Simulation summary

Compound & System & Method & Remark & Bulk modulus K [GPa] & experiment \\
\hline
eitelite Na$_2$Mg(CO$_3$)$_2$ & on the r2SCAN structure & RPA & Reuss's bound; on PBEsol's orbitals, and not r²SCAN's; only a stand-in for this quantity & 71 & bulk modulus 68.6 GPa (single crystal, synchrotron single-crystal XRD in a diamond-anvil cell) \\